1. K₂TiSe₂S (C2/c, No. 15): r2SCAN+rVV10 volume 28 Å³ per atom
2. MgBeO₂ (P3m1, No. 156), uniaxially strained by +0.5% along [11̄00]: SevenNet-0 (machine-learned potential) volume 10 Å³ per atom
3. Nb₃VFe₄Sb₄ (P4̄3m, No. 215): GGA-PBEsol volume 17 Å³ per atom
4. NiCu3 (P4/mmm): LDA volume 11 Å³ per atom
5. ordered Sr₀.₂₅Ca₀.₇₅ (Pm3̄m, No. 221): GGA-PBEsol volume 43 Å³ per atom
6. β′-TiNi₂Al: GGA-PBEsol volume 12 Å³ per atom
7. Pb₂TiO₄ (Imm2, No. 44): vdW-DF-cx volume 15 Å³ per atom
8. BaPd₃Ga₂ (P6/mmm, No. 191): r²SCAN volume 19 Å³ per atom
9. Bi₂InTe₄ (R3̄m, No. 166): r2SCAN+rVV10 volume 33 Å³ per atom
10. Rb2AgCuF6 (P4/mbm): r²SCAN volume 15 Å³ per atom
11. 3R-copper scandium oxide: GGA-PBEsol volume 13 Å³ per atom [measured: volume 12.75 Å³/atom (diffraction)]
12. CaZrCoSi (P4/nmm, No. 129): r²SCAN volume 22 Å³ per atom
13. Ti₂InC MAX phase, -1% isotropic strain within the (0001) plane: GGA-PBEsol volume 14 Å³ per atom
14. Li₇Sn (Im3̄m, No. 229): GGA-PBE volume 19 Å³ per atom
15. TaW₃N₄ (Pmm2, No. 25): SevenNet-0 (machine-learned potential) volume 10 Å³ per atom
16. ordered Sc₀.₅In₀.₅N (P4/mmm, No. 123): GGA-PBE volume 12 Å³ per atom
17. LiTiON (P3̄m1, No. 164): r2SCAN+rVV10 volume 10 Å³ per atom
18. Li15Cu8Sb6 (R-3m): r²SCAN volume 15 Å³ per atom
19. Na4BaBi2 (R3m): r2SCAN+rVV10 volume 34 Å³ per atom
20. Li2CrSe2Br (R-3m): r2SCAN+rVV10 volume 19 Å³ per atom
21. CsCl-type osmium monosilicide: optB88-vdW volume 13 Å³ per atom [measured: OsSi (P213): volume 13.22 Å³/atom (diffraction)]
22. Ba2CaTi3O9 (Pmm2): LDA volume 12 Å³ per atom
23. ordered Sc₀.₅Ga₀.₅N (P3m1, No. 156), -3% isotropic strain within the (0001) plane: RPBE volume 13 Å³ per atom
24. Ge₅Sn (I4̄m2, No. 119): r²SCAN volume 25 Å³ per atom